When intermetallic Li2BaSn [Pmmn] is calculated with r2SCAN+rVV10, the volume is 28 Å³/atom. When cesium potassium platinum phosphide (CsKPtP2) [Cmcm] is calculated with r2SCAN+rVV10, the volume is 28 Å³/atom. We ran r2SCAN meta-GGA on lithium yttrium boride (LiY2B6) [P2/m] and found that its volume is 11 Å³/atom. We ran r2SCAN meta-GGA on Ni(CN)2 [C2/m] and found that its volume is 15 Å³/atom. We ran r2SCAN meta-GGA on ScZn2Ge [P4/mmm] and found that its volume is 16 Å³/atom. When HfGe [Fm-3m] is calculated with r2SCAN meta-GGA, the volume is 20 Å³/atom. We ran r2SCAN meta-GGA on indium(III) fluoride (InF3) [R-3c] and found that its volume is 15 Å³/atom. When it is measured, the volume is 15.19 Å³/atom (diffraction). We ran r2SCAN meta-GGA on EuTc5H4 [Cmmm] and found that its volume is 12 Å³/atom. When β-PtAl is calculated with PET-OMAD-S (machine-learned potential), the volume is 14 Å³/atom. When SrUO4 [R-3m] is calculated with r2SCAN+rVV10, the volume is 14 Å³/atom. When zinc-blende BeSe [F-43m] is calculated with GFN1-xTB (tight binding), the volume is 17 Å³/atom. When manganese tribromide (MnBr3) [P-1] is calculated with r2SCAN+rVV10, the volume is 27 Å³/atom.